formula  space group  system  functional  remark  result  experiment
trigonal BiTeI (bismuth tellurium iodide)  P3m1, No. 156  -  HSE06@PBE  -  calculated band gap 1.66 eV  optical gap 0.46 eV (E parallel to c, possibly direct transition)
L12 PdCu$_{3}$  Pm$\bar{3}$m, No. 221  -0.8% (001) biaxial strain  DFT (r2SCAN)  without LO-TO splitting  ω$_{max}$(Γ) 247 cm⁻¹  -
reidite (ZrSiO4)  I41/a  -  DFT (PBE)  -  density 5.04 g cm⁻³; decomposition energy ΔE$_{d}$ (compound minus competing phases) 81 meV atom⁻¹; cohesive energy per atom 6.91 eV per atom  density 5.19 g/cm³ (scheelite type)
KTl2  P63/mmc  -  DFT (r2SCAN)  -  magnetic moment 0.00 μ_B/atom  -
trigonal ordered In$_{0.5}$Ga$_{0.5}$S$_{0.25}$Se$_{0.75}$  P3m1, No. 156  neutral vacant In site (Va$_{In}$) (site 2 of 2), supercell size: 32 atoms  PBE+D3(BJ)  doubtful: the moment doesn't fit the electron count, so bands are partly filled on this k-mesh  total spin moment m$_{s}$ of the cell 0.556 μB; maximum atom-resolved spin moment 0.025 μB  -
tetragonal Li$_{2}$Ta$_{8}$Hg$_{3}$H$_{7}$  I$\bar{4}$m2, No. 119  element: H  a learned potential, harmonic, on a structure that the potential relaxed and DFT didn't  -  lowest Γ-point optical phonon frequency from a machine-learned potential (negative if imaginary) 28 cm⁻¹; highest zone-centre mode wavenumber from an ML force field neglecting LO/TO splitting 1570 cm⁻¹; minimum phonon frequency over cell-doubling q-points with a machine-learned interatomic potential (negative values denote imaginary frequencies) -34 cm⁻¹; largest imaginary phonon frequency from a machine-learning potential (given as negative, 0 if none) -34 cm⁻¹; highest phonon frequency from a machine-learned interatomic potential 1615 cm⁻¹  -
TaAl  P4/mmm  -  DFT (PBEsol)  -  V/N 16.4 Å3/atom  -
monoclinic FeO (iron monoxide)  C2/c, No. 15  -  r²SCANh  -  largest atomic magnetic moment 3.37 μB; volume magnetization μ$_{0M}$ 0.00 T; energy change from FM to the most stable non-FM ordering -39 meV per magnetic atom  FeO (Fm-3m): ordered moment 4.03 μB (for Fe, for the composition Fe₀.₉₉O, at 8 K, by neutron diffraction, on a powder)
monoclinic Fe$_{2}$O$_{3}$ (diiron trioxide)  C2/c, No. 15  -  HSE06+D3  -  formation energy per atom -1.76 eV per atom  Fe2O3 (hematite, R-3c): formation enthalpy -824.4 kJ/mol (298 K)
cubic Li$_{2}$BiSb  Fm$\bar{3}$m, No. 225  -  r²SCAN, from the Fermi surface  -  average plasma frequency ω$_{p}$ 9.81 eV  -
rhombohedral Sr(BH$_{4}$)$_{2}$ (strontium tetrahydroborate)  R$\bar{3}$, No. 148  -  DFT (r2SCAN)  -  V/N 10.2 Å3/atom  -
orthorhombic Zr$_{4}$TiPb$_{3}$  Cmcm, No. 63  -  DFT (PBE)  -  density 9.22 g cm⁻³; cohesive energy per atom 5.04 eV per atom; D(E$_{F}$) 0.78 per eV per atom  -
LiCaC2N  P1  -  hybrid DFT (HSE06)  -  calculated E$_{g}$^dir 3.73 eV  -
zinc-doped GaAs with a dopant concentration of 10^18.8 cm⁻³, annealed at 475 °C after growth at 475 °C, an anion share of 0.7 and a hydrogen partial pressure of 10^−1 bar  -  -  VASP (PBEsol with hybrid band edges)  -  log₁₀ of the free-hole density n$_{h}$ in cm⁻³ 18.80; acceptor ionization energy E$_{A}$ 0.0223 eV; chemical-potential supersaturation -0.180 eV  -
orthorhombic NbWB$_{2}$(010) surface  Amm2, No. 38  slab thickness = 9.6 Å  DFT (LDA)  -  mean NN distance 2.057 Å; z$_{max}$ − z$_{min}$ of the slab's atomic positions 7.956 Å; closest atom–atom distance 1.763 Å  -
LiCo3O4  Pmn21  -  DFT (r2SCAN)  -  largest atomic magnetic moment 2.46 μB; volume magnetization μ$_{0M}$ 0.00 T; spin polarization ratio at the Fermi energy (absolute value) 0.0 %; energy change from FM to the most stable non-FM ordering -104 meV per magnetic atom  -
zinc-blende GaSb  F-43m  -2.4% biaxial strain in the (001) plane  DFT (PBEsol)  -  arithmetic mean of the Voigt and Reuss shear moduli 31.06 GPa; Hill-averaged Young's modulus 79.21 GPa; strain energy 9.396 meV atom⁻¹; mean in-plane normal stress in the tension-positive convention -2.212 GPa; ν (Hill average) 0.275; aggregate compressional wave velocity V$_{P}$ 4.180 km/s  unstrained GaSb (F-43m): shear modulus 34.2 GPa (isotropic average of measured elastic constants), Young's modulus 85 GPa (polycrystal, 298 K), Poisson's ratio 0.248 (isotropic average of measured elastic constants), longitudinal speed of sound 4.26 km/s (298 K)
tetragonal In$_{2}$BP$_{3}$  I$\bar{4}$m2, No. 119  -  DFT (PBEsol)  -  lowest optical phonon frequency at Γ (imaginary shown as negative) 50.49 cm⁻¹; average lattice thermal conductivity at 300 K 11.58 W/(m K); κ$_{lat}$ ⊥ c at 300 K 13.26 W/(m K); directionally averaged lattice thermal conductivity at 300 K without isotope scattering 11.63 W/(m K)  -
Na2ZnBr4  Pmn21  -  r²SCAN+rVV10  -  modulus of rigidity 7.9 GPa; Young's modulus 20.2 GPa  -
graphite (carbon)  P6$_{3}$/mmc, No. 194  -1% (0001) biaxial strain  DFT (LDA)  -  strain energy 6.995 meV atom⁻¹; mean in-plane normal stress in the tension-positive convention -13.90 GPa  -
rhombohedral KBa$_{2}$NH$_{2}$  R$\bar{3}$m, No. 166  -  G0W0 with spin-orbit coupling  -  calculated band gap 2.79 eV  -
orthorhombic CaAuAl  Pnma, No. 62  -  DFT (r2SCAN)  -  energy width of the hyperbolic regime 0.00 eV; chroma in the L*a*b* color space 5; lightness in CIE L*a*b* colour space 77; CIE a* 3; CIELAB b* -4; lowest plasma energy ħω_p over all polarisations 3.45 eV  -
monoclinic VP$_{4}$ (vanadium tetraphosphide)  C2/c, No. 15  -  DFT (r2SCAN)  -  largest atomic magnetic moment 1.62 μB; volume magnetization μ$_{0M}$ 0.00 T; energy change from FM to the most stable non-FM ordering -145 meV per magnetic atom  -
CuAl2-type AgIn$_{2}$  -  under biaxial strain of +1% in the (001) plane, other dimensions fixed  AM05  -  calculated band gap 0.00 eV  unstrained AgIn2 (C16, I4/mcm): band gap 0 eV (a metal, no gap)
monoclinic NaMnTe$_{2}$  Pc, No. 7  -  DFT (r2SCAN)  -  magnetic moment 0.00 μ_B/atom  -
hexagonal PrHoAl$_{4}$  P6/mmm, No. 191  -  DFT (r2SCAN)  4f levels left out  calculated band gap 0.00 eV  -
trigonal Li$_{4}$(BH$_{4}$)Cl$_{3}$  P31c, No. 159  -  DFT (r2SCAN)  -  d$_{33}$,max 16.7 pC/N; maximum longitudinal piezoelectric stress coefficient 0.41 C/m2; largest transverse piezoelectric stress coefficient e$_{31}$,f of a film clamped in plane 0.29 C/m2; highest longitudinal piezoelectric g constant 298.0 mV m/N; highest thin-film figure of merit for energy harvesting (e31,f²/ε) 1.6 GPa; lowest eigenvalue of the piezoelectric strain tensor d$_{3jk}$ (field along polar axis 3) -6.8 pC/N  -
HfSnSO  P3m1  -  SevenNet-0 (machine-learned potential)  doubtful: it relaxed to a cell whose proportions differ from the given one's by over 8%  lowest optical phonon frequency at Γ (imaginary shown as negative) -36.83 cm⁻¹  -
cubic SrCaPt  F$\bar{4}$3m, No. 216  wavelength: 633, thickness: 10  DFT (PBEsol)  -  lowest plasma energy ħω_p over all polarisations 2.05 eV; second-largest principal plasma energy ħω_p as a fraction of the largest 1; spectral width of the transparent region above the lowest plasmon frequency 0.00 eV; R(633 nm) 67 %; plasmonic quality factor −ε$_{1}$/ε$_{2}$ at 633 nm 0.76; lightness in CIE L*a*b* colour space 85  -
hexagonal Sc$_{3}$Zr$_{3}$CuPb$_{2}$  P$\bar{6}$2m, No. 189  -  DFT (PBE)  -  magnetic moment 0.04 μ_B/atom  -
tetragonal In$_{2}$BP$_{2}$As  I$\bar{4}$m2, No. 119  -  PET-OMat-S (machine-learned potential)  without LO-TO splitting  ω$_{max}$(Γ) 569 cm⁻¹  -
trigonal YbGaAl  P$\bar{3}$m1, No. 164  -  DFT (PBEsol)  -  ρ(300 K) 17.5 uOhm cm  -